Experimental results

When Mg3Al2Si3O12 (Ia-3d, 160 atoms per cell, 300 K, diffraction) is measured, the cell volume is 1503 Å³, or 9.39 Å³ per atom. When C2N2S2Se (Pnma, Z = 4, diffraction structure refinement) is measured, the cell volume is 570.3 Å³, or 20.37 Å³ per atom. Researchers measured NiBr2 (R-3m, hexagonal axes, 9 atoms per cell, diffraction) and found that its cell volume is 220.1 Å³, or 24.46 Å³ per atom. When C6H4Br5Mo2Se4 (R-3, hexagonal axes, 189 atoms per cell, 100 K, diffraction) is measured, the cell volume is 3783 Å³, or 20.02 Å³ per atom. When Al2PbO4 (Ama2, 28 atoms per cell, diffraction) is measured, the cell volume is 396 Å³, or 14.14 Å³ per atom. Researchers measured KEuS2 (R-3m, hexagonal axes, Z = 3, 302 K, diffraction) and found that its cell volume is 317.4 Å³, or 26.45 Å³ per atom. Researchers measured TiS (NiAs type, P63/mmc, Z = 2) and found that its cell volume is 59.82 Å³, or 14.96 Å³ per atom. Researchers measured Li2WO4 (C2/c, Z = 4, diffraction) and found that its cell volume is 290 Å³, or 10.36 Å³ per atom.